Calculated properties

With PET-OMAD-S (machine-learned potential), we obtain for α-Hf (at 4.5 GPa) an elastic stiffness constant C44 of 43.07 GPa, a Poisson's ratio (Hill) of 0.310, a polycrystalline longitudinal sound velocity of 3.502 km/s, a polycrystalline shear wave velocity of 1.838 km/s and a ΘD (elastic) of 222.6 K. In the lab, Hf (P63/mmc) at ambient pressure shows a C44 of 55.7 GPa (single crystal, 300 K) and a Debye temperature of 252 K (low-temperature value). In the lab, Hf (hcp, P63/mmc) at ambient pressure shows a Poisson's ratio of 0.289, a longitudinal speed of sound of 3671 m/s (293 K) and a transverse speed of sound of 2000 m/s.